First-principles data

With r2SCAN, we obtain for Sc8CuGa2 (C2/m) an elastic constant (C44) of 55.7 GPa, an elastic constant (C55) of 15.9 GPa, an elastic constant (C66) of 49.7 GPa, an elastic constant (C15) of -3.4 GPa, an elastic constant (C25) of 2.5 GPa and an elastic constant (C35) of -7.0 GPa.
With r2SCAN, we obtain for KRuRhAs2 (I-4m2) a unscreened plasma energy of free electrons of 2.84 eV, a least unscreened plasma energy over polarisations of 1.21 eV, a lowest plasmon of 0.78 eV, a width of clear window above plasmon of 0.00 eV, a sunlight absorbed by an opaque piece of 60 % and a daylight through a 10 nm film of 28 %.
Calculations on a nearest-neighbor C_{O}–S_{O} pair in β-gallium oxide (C2/m) with PBE0 (remark: C_O–S_O(+4) may not be converged; the host may rearrange around C_O–S_O(+4)) yield a transition level above valence band (+4/+2) of 2.05 eV.
Calculations on Y2C3 (I-43d) (-3% uniaxial strain along [110]) with r2SCAN yield a density of 5.114 g/cm³, a mean distance to the nearest neighbour of 1.784 Å, a longest distance from Y to its first shell of neighbours of 3.117 Å and a mean transverse strain of 1.121 %. Measurements on Y2C3 (Pu2C3 type, I-43d) find a density of 5.09 g/cm³ (X-ray density; prepared at 70 kbar, 1300 C, X-ray diffraction).
With r2SCAN, we obtain for AuGeS (Pmn21) (at 600 K) a frequency below which heat is carried (50%) of 42 cm-1 and a frequency below which heat is carried (90%) of 132 cm-1.
With r2SCAN+D3(BJ), we obtain for Al3B5N8 (P-6m2) (at p = 2 GPa) a change in volume of -5.720 %.
With r2SCAN+U, we obtain for Mn3Cr3Sn2O16 (Cm) an electrons per atom (filled shells, Mn 3d) of 4.8, a band centre from the valence band top (filled shells, Mn 3d) of -4.42 eV, an electrons per atom (filled shells, Cr 3d) of 3.9, a band centre from the valence band top (filled shells, Cr 3d) of -3.28 eV, an electrons per atom (filled shells, Sn 5s) of 0.6 and a band centre from the valence band top (filled shells, Sn 5s) of -7.25 eV.
Calculations on ZrTe4Cl6 (P-1) with r2SCAN+rVV10 yield an energy above hull of 8 meV/atom, a cohesive energy of 3.34 eV/atom, a density of 3.84 g/cm³ and a formation energy with spin-orbit coupling of -1.173 eV/atom.
With r2SCAN + spin-orbit coupling, we obtain for PbIn2S4 (Pnma) a valence spin splitting of 0.00 meV, a valence spin splitting coefficient α of 0.00 eV Å, a conduction spin splitting of 0.00 meV and a conduction spin splitting coefficient α of 0.00 eV Å.
Calculations on a GaN channel with an a-La0.9Be0.1O0.88N0.38 dielectric with r2SCAN (remark: a learned potential made the glass) yield an insulator density of 5.832 g/cm³ and an insulator's optical permittivity of 4.927.
With r2SCAN, we obtain for a (100)-oriented film of Ti2Pt (≈8 Å thick, Pt → Cu substitution at the outermost Pt sites) a work function of 3.4 eV.
Calculations on Ag5In2O6 (P-31m) with r2SCAN yield a permittivity at 633 nm (ε1) of 5.7 and a permittivity at 633 nm (ε2) of 2.3.
Calculations on the N_{Te} defect in GaTeCl (Pnnm) with DD-RSH-CAM (remark: further charges may be stable) yield a transition level above valence band (0/-1) of 1.06 eV and a transition level below conduction band (0/-1) of 2.54 eV.
Calculations on Am5Ru2O12 (C2/m) with r2SCAN yield an energy of formation of -2.6 eV per atom.
Calculations on the Co_{i} defect in diamond-cubic germanium (defect formation energy minimized over growth conditions) with r2SCAN with HSE06 band edges yield a formation energy with Fermi level at valence band top (charge +1) of 2.06 eV and a formation energy with Fermi level at valence band top (charge -1) of 3.57 eV.
Calculations on MgZrCu4 (F-43m) with MS-PBEl yield a computed band gap of 0.0 eV.
With rVV10, we obtain for ZnAt2 (P42/nmc) a computed smallest direct gap of 0.890 eV.
With r2SCAN, we obtain for ThCoBN (P4/nmm) a computed band gap with spin-orbit coupling of 0.00 eV.
With r2SCAN+rVV10, we obtain for C16H11AgN4O3 (P-1) an electrons per atom (filled shells, N 2p) of 3.0, a band centre from the valence band top (filled shells, N 2p) of -5.25 eV, an electrons per atom (filled shells, H 1s) of 0.6 and a band centre from the valence band top (filled shells, H 1s) of -6.49 eV.
With r2SCAN, we obtain for orthorhombic Mn2B (Fddd) a mean on site force constant (Mn) of 248 N/m and a mean on site force constant (B) of 177 N/m.
Calculations on CaCuP (P6_3/mmc) with r2SCAN + spin-orbit coupling (remark: The undoped crystal's own electrons and holes change the coefficient by 10 μV/K or more up to 10¹⁹ per cm³ at 300 K, up to 10²⁰ at 600 K and up to 10²⁰ at 900 K, and the second set's often at heavier doping and lower temperature too. Those values hang on the overlap, and on giving electrons and holes the same relaxation time. r2SCAN can close a real gap. HSE06 gives these bands a gap of 0.40 eV) yield a undoped conductivity over relaxation time (a, 300 K) of 6.6 ×10¹⁸ per Ω m s, a undoped conductivity over relaxation time (a, 600 K) of 14 ×10¹⁸ per Ω m s, a undoped conductivity over relaxation time (a, 900 K) of 23 ×10¹⁸ per Ω m s, a undoped conductivity over relaxation time (c, 300 K) of 1.9 ×10¹⁸ per Ω m s, a undoped conductivity over relaxation time (c, 600 K) of 4.0 ×10¹⁸ per Ω m s and a undoped conductivity over relaxation time (c, 900 K) of 6.7 ×10¹⁸ per Ω m s.
With r2SCAN and r2SCAN+rVV10, we obtain for KSnSb (P6_3mc) an electronic permittivity of 9.82, an ionic permittivity of 2.04, a refractive index of 3.13, a birefringence of 0.801, a reflectance below the gap of 0.266 and an electronic polarisability of 19.2 Å³ per formula unit.
With HSE06, we obtain for chalcopyrite zinc germanium phosphide a computed band gap of 1.9 eV. In experiments on it, the band gap is 2.2 eV (chalcopyrite, 298 K).
With TM, we obtain for BaCrS2 (P4/nmm) (-1.5% isotropic strain within the (001) plane) a density of states within about 0.2 eV of the Fermi level of 0.135 states/eV per atom, a spin polarisation near the Fermi level of 69.30 %, a largest spin moment on one atom of 3.485 μB, an energy relative to the unstrained cell of 5.718 meV/atom and a mean in-plane stress, positive in tension of -2.569 GPa.
With r2SCAN + spin-orbit coupling, we obtain for conduction-band electrons in ScNbPt2Sn2 (Pmn2_1) (remark: The undoped crystal's own electrons and holes change the coefficient by 10 μV/K or more up to 10¹⁸ per cm³ at 600 K and up to 10¹⁹ at 900 K, and the second set's often at heavier doping and lower temperature too. Those values hang on the gap, and on giving electrons and holes the same relaxation time. HSE06 gives these bands a gap of 0.88 eV) a Seebeck coefficient at 900 K (doping 1e+18 per cm³) of -73 μV/K, a Seebeck coefficient at 900 K (doping 1e+19 per cm³) of -279 μV/K, a Seebeck coefficient at 900 K (doping 1e+20 per cm³) of -300 μV/K and a Seebeck coefficient at 900 K (doping 1e+21 per cm³) of -136 μV/K.
With HSE06, we obtain for BaMo(PO4)2 (C2/m) a sizes of the largest moments within atomic spheres (Mo) of 1.08 μB. When it is measured, the ordered moment is 1.42 μB (for Mo, with a calculated covalent form factor, at 1.5 K, by neutron diffraction, on a powder).
With r2SCAN, we obtain for Ag2MgSiSe3S (Cm) (at 300 kelvin) a median free path (heat carriers) of 4.7 nm, a median speed (heat carriers) of 1.7 km/s and a median lifetime (heat carriers) of 3.8 ps.
Calculations on Pr5O4(TeO3)2Br3 (C2/m) with r2SCAN yield an electron density of states mass of 2.4 m_e, an effective density of conduction states at 300 K of 9.6e+19 per cm³, a distance to the next conduction band of 0.55 eV, a hole mass of 2.7 m_e, a hole density of states mass of 7.3 m_e and an effective density of valence states at 300 K of 5e+20 per cm³.
With HSEsol, we obtain for a (010)-oriented surface of SrAu2Sn2 (P2_1/m) (film thickness 6.9 Å) a work function of 3.9 eV.
Calculations on TaPtAl (F-43m) with LDA yield a hole mass (harmonic mean over directions) of 0.190 m_e.
Calculations on holes in SiSe (Cmc21) with r2SCAN + spin-orbit coupling (remark: The undoped crystal's own electrons and holes change the coefficient by 10 μV/K or more up to 10¹⁸ per cm³ at 600 K and up to 10¹⁹ at 900 K, and the second set's often at heavier doping and lower temperature too. Those values, of which some even have their sign reversed, hang on the gap, and on giving electrons and holes the same relaxation time. r2SCAN usually makes a gap too narrow. HSE06 gives these bands a gap of 1.01 eV) yield a highest power factor over relaxation time (300 K) of 8.2 ×10¹⁰ W/(m K² s), a highest power factor over relaxation time (600 K) of 19 ×10¹⁰ W/(m K² s) and a highest power factor over relaxation time (900 K) of 30 ×10¹⁰ W/(m K² s).
Calculations on a nearest-neighbor Ge_{Ga}–Si_{Ga} pair in wurtzite gallium nitride with r2SCAN yield a binding energy (positive if they attract) (Ge_Ga(+1) + Si_Ga(+1) → Ge_Ga–Si_Ga(+2)) of -0.53 eV.